First-principles data

With r2SCAN, we obtain for TiMoAlC [P63mc] an electrical resistivity at 300 K of 27.0 μΩ cm. Calculations on zinc-blende CdSe [F-43m] with HSE06 yield a computed E_gap of 1.52 eV. In experiments on it, the band gap is 1.7 eV (sphalerite, 300 K, direct). With r2SCAN, we obtain for K3Zn2GeAs3 [P3m1] a crystal density of 3.75 g/cm³, an atomisation energy per atom of 2.51 eV per atom and a density of states at the Fermi level of 0.015 per eV per atom. With RPBE, we obtain for K [Im-3m] a density of states N(E) averaged over approximately EF ± 0.2 eV of 0.648 states/eV per atom, a mean Fermi velocity ⟨vF⟩ of 9.326 10⁵ m/s, a Drude ħω_p (rms average over x, y and z) of 4.620 eV and a direction-averaged ρλ of 21.00 10⁻¹⁶ Ω m². As measured, it has a plasma energy of 3.9 eV. Calculations on CaF2-type cobalt disilicide with r2SCAN yield a crystal density of 5.09 g/cm³, a formation energy with respect to competing phases of -82 meV/atom, an atomisation energy per atom of 5.09 eV per atom and a density of states at the Fermi level of 0.32 per eV per atom. Experimentally, CoSi2 (Fm-3m) has a density of 4.98 g/cm³ (C1) and a cohesive energy of 341.1 kcal/mol (latent heat of sublimation). With rev-vdW-DF2, we obtain for Zr2TaC3 [P-3m1] a density of states N(E) averaged over approximately EF ± 0.2 eV of 0.252 states/eV per atom. Calculations on LiTbW2O8 [C2] with r2SCAN (remark: 4f moments left out) yield a magnetic moment per atom of 0.00 μ_B/atom. Calculations on an isolated sheet of bismuth telluride (180°-twisted bilayer, Te-on-Te stacking) with LDA yield a bilayer binding energy of 0.106 J/m². Calculations on beryllium tungstate [F-43m] with SCAN (remark: doubtful) yield a directionally averaged hole effective mass (harmonic mean) of 2.263 mₑ. Calculations on NaLa5S8 [I-4] with HSE06 yield a computed E_gap of 2.85 eV. Calculations on MgAl6Si4 [R-3c] with r2SCAN yield a volume of 17.5 Å³ per atom. With PBE, we obtain for Y4Cu7Be2Si7 [Pmm2] a G of 70 GPa and a modulus of elasticity of 174 GPa. Calculations on Cu6TaVS8 [F-43m] (gap: HSE06, wavelength: 589, thickness: 500) with r²SCAN with independent particles and HSE06's gap, where absorption reaches 1 per μm (remark: by direct transitions alone, 0.29 eV above the indirect gap) yield an optical absorption edge taken at α = 1 μm⁻¹ of 2.51 eV. Calculations on a sheet of BiSbSeTe2 [R3m] (3 layers) with PET-OMat-S+D3(BJ) (machine-learned potential) yield a cleaving energy of 0.40 J/m². With r2SCAN, we obtain for the (211) surface of L12 Pt3Sn [Pm-3m] an E_vac − EF of 4.93 eV. Calculations on MnCoAs [P-62m] with r²SCAN+rVV10 (remark: the magnetic order is undecided) yield a largest atomic magnetic moment of 3.63 Bohr magnetons, a magnetic polarization J of 1.27 T, a magnitude of the spin polarisation of the Fermi-level density of states of 11 % and an E(lowest non-FM order) − E(FM) of 10 meV per magnetic atom. With r2SCAN, we obtain for CaLa3H2 [R3m] a volume of 29.2 Å³ per atom. With GFN1-xTB (tight binding), we obtain for indium phosphide (-1.5% uniaxial strain parallel to [111]) a ΔE vs. the undeformed cell of 1.584 meV/atom and a uniaxial stress σ (positive in tension) of -1.276 GPa. Calculations on ScAgO2 [P63/mmc] with PBEsol yield a computed smallest valence-to-conduction band gap at the same k-point of 2.724 eV. With PBEsol, we obtain for smithsonite (zinc carbonate) [R-3c] (at a pressure of 5 GPa) a volumetric strain of -3.621 %. With r2SCAN, we obtain for LaRhTe [P213] a crystal density of 7.88 g/cm³ and an atomisation energy per atom of 4.91 eV per atom. With r2SCAN, we obtain for AuIn2 [P21/m] a crystal density of 10.50 g/cm³, a formation energy with respect to competing phases of 114 meV/atom, an atomisation energy per atom of 2.94 eV per atom and a density of states at the Fermi level of 0.38 per eV per atom. As measured, AuIn2 (Fm-3m) has a density of 10.3 g/cm³. Calculations on KNi2Sb2 [I4/mmm] with r²SCAN+rVV10 yield a crystal density of 5.94 g/cm³, a formation energy with respect to competing phases of 109 meV/atom, an atomisation energy per atom of 3.49 eV per atom and a density of states at the Fermi level of 0.64 per eV per atom. With RPBE, we obtain for TiAl2 [P-3m1] a volume of 16.9 Å³ per atom. Experiment gives TiAl2 (Cmmm) a volume of 16.09 Å³/atom (diffraction).